{"compound": "CuPd4Se8", "space_group": "F-43m", "method": "DFT (r2SCAN)", "calculated band gap Eg [eV]": 0.0}
{"compound": "ZrS2", "space_group": "R-3m, #166", "method": "HSE06+D3(BJ)", "calculated band gap Eg [eV]": 1.6, "measured": "ZrS2 (P-3m1): band gap 1.68 eV (n-type)"}
{"compound": "Al7B12", "space_group": "Immm, #71", "system": "NM calculation", "method": "DFT (r2SCAN)", "calculated band gap Eg [eV]": 0.0}
{"compound": "AgAuF4", "space_group": "I4/mcm", "method": "PBE0", "calculated band gap Eg [eV]": 4.2}
{"compound": "Ga2SnO4F2", "space_group": "Pnma, #62", "method": "hybrid DFT (HSE06)", "calculated band gap Eg [eV]": 4.1}
{"compound": "Ba2OTe", "space_group": "P4/nmm", "method": "DD-RSH-CAM+SOC", "calculated band gap Eg [eV]": 3.0, "measured": "optical gap 2.93 eV (for light polarised perpendicular to c, at an unstated temperature, by optical absorption, on a thin flake of a single crystal)"}
{"compound": "CaZrGeO5", "space_group": "P-1, #2", "method": "GW (G0W0@r2SCAN)", "calculated band gap Eg [eV]": 6.4}
{"compound": "RaCa2(CO3)2F2", "space_group": "Cmcm, #63", "method": "hybrid DFT (HSE06)", "calculated band gap Eg [eV]": 6.8}
{"compound": "CrTa2O5N", "space_group": "Cm", "method": "hybrid DFT (HSE06)", "calculated band gap Eg [eV]": 3.2}
{"compound": "BaPt2Ga", "space_group": "Pmmn, #59", "method": "DFT (r2SCAN)", "calculated band gap Eg [eV]": 0.0}
{"compound": "Sb2AlP2As", "space_group": "P-3m1, #164", "method": "hybrid DFT (HSE06)", "calculated band gap Eg [eV]": 0.0}
{"compound": "ordered Cs0.5Rb0.5NaCuP", "space_group": "Pm, #6", "method": "hybrid DFT (HSE06)", "calculated band gap Eg [eV]": 1.4}
{"compound": "Al4GeO8", "space_group": "C2/m, #12", "method": "hybrid DFT (HSE06)", "calculated band gap Eg [eV]": 6.0}
{"compound": "CS2", "space_group": "Pa-3, #205", "method": "HSE06+D3", "calculated band gap Eg [eV]": 4.4}
{"compound": "Mn2O(PO4)", "space_group": "P-1, #2", "method": "hybrid DFT (HSE06)", "calculated band gap Eg [eV]": 2.2}
{"compound": "ordered Hf0.5Ti1.5V3Mo2", "space_group": "Cm, #8", "method": "hybrid DFT (HSE06)", "calculated band gap Eg [eV]": 0.0}
{"compound": "BaPd2SnSe4", "space_group": "I-42m, #121", "method": "hybrid DFT (HSE06)", "calculated band gap Eg [eV]": 0.0}
{"compound": "BiSBr", "space_group": "P21/m, #11", "method": "r2SCAN+D3(BJ)", "calculated band gap Eg [eV]": 1.7, "measured": "BiSBr (Pnma): band gap 1.95 eV (experimental value quoted from Springer Materials)"}
{"compound": "NiV2(NH3)2O6", "space_group": "Pnma, #62", "method": "hybrid DFT (HSE06)", "calculated band gap Eg [eV]": 3.0}
{"compound": "C16H12I2N4", "space_group": "P21/c, #14", "method": "hybrid DFT (HSE06)", "calculated band gap Eg [eV]": 2.2}
{"compound": "Zr3Se2Te4", "space_group": "P-3m1, #164", "system": "-0.75% isotropic strain within the (0001) plane", "method": "DFT-LDA", "calculated band gap Eg [eV]": 0.0}
{"compound": "cubic Tl2Cd2(SO4)3", "method": "r2SCANh", "calculated band gap Eg [eV]": 5.8}
{"compound": "fluorite-type CoSi2", "space_group": "Fm-3m, #225", "system": "uniaxial ε_[111] = -3%, ε⊥ = 0", "method": "DFT (r2SCAN)", "calculated band gap Eg [eV]": 0.0}
{"compound": "ZrAuGe2", "space_group": "P4/mmm", "method": "LAK", "calculated band gap Eg [eV]": 0.0}